Computed values

Calculations on TiSiO4 (space group Cmmm) (+0.5% biaxial strain in the (001) plane) with DFT-PBE yield a calculated band gap of 1.12 eV.

With DFT-HSE06, we obtain for Rb2As3 (space group Fmmm) a calculated band gap of 0.94 eV.

With DFT-HSE06, we obtain for wurtzite-stannite Cu2ZnGeS4 (space group Pmn2_1) a calculated band gap of 1.78 eV. When it is measured, the band gap is 2.1 eV (orthorhombic).

Calculations on Ba2NbMoO6 (space group Fm-3m) (nonmagnetic calculation) with DFT-r2SCAN yield a calculated band gap of 0.00 eV.

Calculations on Li4TiO4 (space group Cmcm) with DFT-HSE06 yield a calculated band gap of 6.46 eV.

With r2SCAN+U+rVV10, we obtain for MgFe2Br6 (space group Pnnm) a calculated band gap of 3.07 eV.

Calculations on NaCdAs (space group P4/nmm) with DFT-HSE06 yield a calculated band gap of 0.47 eV.

Calculations on ScGaO3 (space group R3c) with DFT-HSE06 yield a calculated band gap of 5.72 eV.

With DFT-r2SCAN, we obtain for Li6Au3In2Sb (space group I-4m2) a calculated band gap of 0.00 eV.

Calculations on Sr2TmTaO6 (space group P2_1/c) with DFT-PBE (remark: 4f levels left out) yield a calculated band gap of 3.93 eV.

Calculations on PrB2 (space group P6/mmm) with DFT-PBE (remark: 4f levels left out) yield a calculated band gap of 0.00 eV.

Calculations on Rb4IF3 (space group Pm-3m) with DFT-PBEsol yield a calculated band gap of 4.27 eV.

Calculations on CaZnSn (space group P6_3mc) with DFT-HSE06 yield a calculated band gap of 0.00 eV.

Calculations on KC2O3F3 (space group P1) with DFT-HSE06 yield a calculated band gap of 7.81 eV.

Calculations on CsCuF6 (space group R-3) with DFT-HSE06 yield a calculated band gap of 2.84 eV.

With DFT-HSE06, we obtain for ZrTiSe4 (space group Imma) a calculated band gap of 0.00 eV.

With DFT-HSE06, we obtain for wurtzite LiF a calculated band gap of 9.96 eV. In the lab, LiF (Fm-3m) shows a band gap of 14.4 eV.

Calculations on GdFe2Ge2 (space group I4/mmm) with r2SCAN+rVV10 yield a calculated band gap of 0.00 eV.

Calculations on LiInO2 (space group I41/amd) (+2% biaxial strain in the (001) plane, other dimensions held) with WC yield a calculated band gap of 1.84 eV. As measured, unstrained LiInO2 (tetragonal, I41/amd) has a band gap of 4.0 eV (powder, UV-vis diffuse reflectance).

With DFT-PBE, we obtain for SnGeSe2 (space group R3m) (remark: doubtful) a calculated band gap of 0.32 eV.

With DFT-PBEsol, we obtain for marcasite-type FeSe2 (space group Pnnm) a calculated band gap of 0.31 eV. Experimentally, FeSe2 (Pnnm) has a band gap of 0.9 eV.

Calculations on Bi2Sb (space group P-3m1) with DFT-r2SCAN yield a calculated band gap of 0.00 eV.

With DFT-r2SCAN, we obtain for Ni2H (space group R-3m) (spins ferromagnetic) a calculated band gap of 0.00 eV.

Calculations on K2Ni2TeO6 (space group Cmcm) with r2SCAN+U yield a calculated band gap of 3.15 eV.